First-principles data

[r2SCAN+rVV10 with HSE06 band edges] KLaTe2 [R-3m], K on La's site (remark: further charges may be stable): zero-phonon line for electron capture in charge state -1 = 1.52 eV, Franck-Condon shift d_FC for capture of an electron by a center of charge -1 = 0.35 eV, average phonon energy for electron capture in charge state -1 = 15 meV, lower bound on the electron–phonon coupling strength (Huang–Rhys S) for electron capture at defect charge -1 = 22.9, classical energy barrier to non-radiative electron capture by the defect in charge state -1 = 0.99 eV, E_em (radiative e⁻ capture, initial charge -1) = 1.17 eV
[r2SCAN with HSE06's shift] melt-quenched amorphous 65.4SiO2-23.5B2O3-11.1ZnO (mol%) (remark: a learned potential made the glass): calculated E_Tauc = 6.463 eV, refractive index n at λ = 633 nm = 1.501
[HSE06 hybrid DFT] In2TaBr8 [P-1]: calculated E_gap = 1.16 eV
[HSE06 hybrid DFT] LaLuO3 (lanthanum lutetium oxide) [R-3]: calculated minimum vertical gap between the valence and conduction bands = 5.82 eV, calculated band gap in the presence of spin-orbit coupling = 5.28 eV [experimental value: LaLuO3 (Pnma): optical gap 5.6 eV (at an unstated temperature, on a single crystal); LaLuO3 (perovskite, Pnma): optical gap 5.6 eV]
[r2SCAN+rVV10] melt-quenched amorphous 55.1SnO2·23.2Ga2O3·21.7In2O3 (remark: a learned potential made the glass; this method failed its lab check; its conductivities tend to be low): thermal conductivity at 600 K from Allen-Feldman theory = 0.933 W/(m K)
[r2SCAN meta-GGA] MnP-type platinum silicide (101) surface: E_surf = 1.40 J m⁻²
[HSE06 with spin–orbit coupling] BaCu2F8 [C2], electrons (remark: The electrons are so heavy that they may hop rather than move in bands, which the calculation assumes): largest ratio of power factor to scattering time at 300 K = 11 ×10¹⁰ W/(m K² s), largest ratio of power factor to scattering time at 600 K = 9.8 ×10¹⁰ W/(m K² s), largest ratio of power factor to scattering time at 900 K = 7.9 ×10¹⁰ W/(m K² s)
[HSE06 with r2SCAN's spin-orbit shift] CH/molybdenum disulfide heterobilayer: calculated E_g(bottom layer) = 2.07 eV, calculated E_g(top layer) = 4.32 eV
[DFT-LDA] IrGe [P2_13]: cell volume per atom = 14.1 Å³ per atom [experimental value: IrGe (Pnma): volume 15.37 Å³/atom (diffraction)]
[r2SCAN+rVV10] La2PS [P4/mmm], (110) surface, ending in La2PS over La2PS: Δz of surface La (positive away from the slab center) = -0.12 Å, Δz of surface S (positive away from the slab center) = -0.01 Å, Δz of surface P (positive away from the slab center) = 0.06 Å
[r2SCAN+rVV10] Sr2GaSbSe5 [Cmc2_1]: phonon cutoff frequency = 282 1/cm, ω_LO,max at Γ = 282 1/cm, mean vibrational frequency = 125 1/cm, Debye temp. (from avg. phonon frequency) = 240 K, widest phononic band gap = 15 1/cm, zero-point energy (ZPE) = 23.3 meV atom⁻¹
[r2SCAN meta-GGA] Cu2Al2TeSe3 [C2] (remark: signs depend on the cell's orientation): piezoelectric strain coefficient d34 = -0.7 pC/N, piezoelectric strain coefficient d36 = -0.2 pC/N
[r2SCAN meta-GGA] Pu4C2Cl5 [Immm]: C local moment = -0.05 μB
[r2SCAN meta-GGA] Y2Cu2Sn [P4/mbm]: 4d-projected local density of states at the Fermi level per eV per yttrium atom = 0.77, 3d-projected local density of states at the Fermi level per eV per copper atom = 0.065, 5s-projected local density of states at the Fermi level per eV per tin atom = 0.017, 5p-projected local density of states at the Fermi level per eV per tin atom = 0.32
[PBEsol with the coupling to phonons] Rb3Ag [P2_1/m]: Sommerfeld constant γ = 6.04 mJ/(mol K²)
[PBE0] Ca15Rh(O2)16 [I4/mmm]: calculated E_gap = 4.00 eV
[r2SCAN+rVV10 with HSE06 band edges] ruthenium(0001)–X1 oxyorthosilicate-structured lanthanum oxyorthosilicate (−101) interface: n-type Schottky barrier height = 2.80 eV
[r2SCAN+rVV10] ZrI2 [Pmn21]: elastic tensor component C44 = 3.8 GPa, elastic tensor component C55 = 8.6 GPa, elastic tensor component C66 = 33.2 GPa
[r2SCAN meta-GGA] Ag2TiS3 [Cmc2_1]: calculated E_gap = 0.82 eV
[r2SCAN meta-GGA] Mg12InSn3 [P4/mmm]: EFG V_zz (In) = -1.98 ×10²¹ V/m², In-site field-gradient asymmetry parameter = 0.00, In quadrupolar coupling constant C_Q (absolute value) = 37.0 MHz, maximum indium nuclear quadrupole resonance (NQR) frequency = 6.17 MHz
[r2SCAN meta-GGA] CaNiRuGa2 [I-4m2]: ω_p = 2.76 eV, RMS Fermi velocity = 4.55 ×10⁵ m/s, resistivity–mean free path product (ρλ) = 30.7 ×10⁻¹⁶ Ω m², plasma frequency along the direction where it is lowest = 1.14 eV, plasma frequency along the direction where it is highest = 3.29 eV, ρλ product along the best axis = 22.3 ×10⁻¹⁶ Ω m²
[EAM (force field)] AlAu2Cu9 [P-3m1]: bulk elastic modulus = 100 GPa
[r2SCAN+rVV10] Sr2CuAl [R3m]: ω_p = 3.38 eV, RMS Fermi velocity = 4.63 ×10⁵ m/s, resistivity–mean free path product (ρλ) = 22.7 ×10⁻¹⁶ Ω m², plasma frequency along the direction where it is lowest = 3.00 eV, plasma frequency along the direction where it is highest = 3.56 eV, ρλ product along the best axis = 21.8 ×10⁻¹⁶ Ω m²
[r2SCAN meta-GGA] HfVAl [Imma]: N(E_F) = 0.77 per eV per atom